Computed values

[r²SCAN] tetragonal PbTiO3 in P4mm: magnetic moment = 0.0 μB per atom
[GGA-PBE] Sc5CuAs3 in P63/mcm: magnetic moment = 0.0 μB per atom
[r²SCAN] Al1 Cs1 P2 Zn1 in No. 119: magnetic moment = 0.0 μB per atom
[DFT-LDA] C2 Ta1 V1 in No. 187, using the TaNbC2 cell parameters: magnetic moment = 0.0 μB per atom
[r²SCAN] Ba1 O6 Pb1 Ti2 in No. 25: magnetic moment = 0.0 μB per atom
[vdW-DF-cx] As1 S1 Sb1 Te1 in No. 11: magnetic moment = 0.0 μB per atom
[r2SCAN+rVV10] Cs2YSe6 in R-3: magnetic moment = 0.1 μB per atom
[r²SCAN] La2NS in R-3m: magnetic moment = 0.0 μB per atom
[GGA-PBEsol] F2 La1 Lu1 O2 in No. 13: magnetic moment = 0.0 μB per atom
[r2SCAN+rVV10] Ba4BiS5 in I4/m: magnetic moment = 0.0 μB per atom
[GGA-PBE] La1 Ni2 Sn2 in No. 129: magnetic moment = 0.0 μB per atom
[r2SCAN+rVV10] I1 La2 Ru2 in No. 194 (remark: the magnetic order is undecided): magnetic moment = 0.3 μB per atom
[optB86b-vdW] SnSbAsTe in P21/m: magnetic moment = 0.0 μB per atom
[r2SCAN+rVV10] USbSe in P4/nmm (remark: the magnetic order is undecided): magnetic moment = 0.9 μB per atom; vs experiment: saturation moment per atom = 0.56 μB (5 K, spontaneous moment from easy-axis magnetisation)
[r²SCAN] C1 S3 U5 in No. 193: magnetic moment = 0.3 μB per atom
[r²SCAN] Co2As3S3 in R3: magnetic moment = 0.0 μB per atom
[r2SCAN+U] FeO2 (iron dioxide) in No. 136: magnetic moment = 0.0 μB per atom
[r²SCAN] EuSO4 (europium(II) sulfate) in No. 63 (remark: the magnetic order is undecided): magnetic moment = 1.2 μB per atom
[r²SCAN] LiCu(CN)2 in R-3m: magnetic moment = 0.0 μB per atom
[r2SCAN+U] B8 Fe3 Mg1 O16 in No. 3: magnetic moment = 0.0 μB per atom
[r²SCAN] YTi2O4 in Cmcm: magnetic moment = 0.0 μB per atom
[r²SCAN] In1 O2 Tl1 in No. 166: magnetic moment = 0.0 μB per atom
[r2SCAN+rVV10] As1 Br5 F3 Sb1 in No. 1: magnetic moment = 0.0 μB per atom
[r²SCAN] Re2RuB in Cmc21: magnetic moment = 0.0 μB per atom
[r²SCAN] L12 MnPt3 in Pm-3m: magnetic moment = 1.1 μB per atom; vs experiment: saturation moment per atom = 1.03 μB (Cu3Au type, 77 K)
[GGA-PBE] Cu2 K1 Nb1 Se4 in No. 40: magnetic moment = 0.0 μB per atom
[r²SCAN] Li1 N3 Zr2 in No. 166: magnetic moment = 0.0 μB per atom
[HSE] PtAlO2 in R-3m: magnetic moment = 0.0 μB per atom
[r2SCAN+D4] Hg2MoO4·H2O in No. 2: magnetic moment = 0.0 μB per atom
[r2SCAN+rVV10] CsHg5Cl11 in C2/m: magnetic moment = 0.0 μB per atom
[r²SCAN] Al1 Ba2 La1 O5 in No. 69: magnetic moment = 0.0 μB per atom
[r²SCAN] CsMnFeAs2 in P42/mmc: magnetic moment = 0.0 μB per atom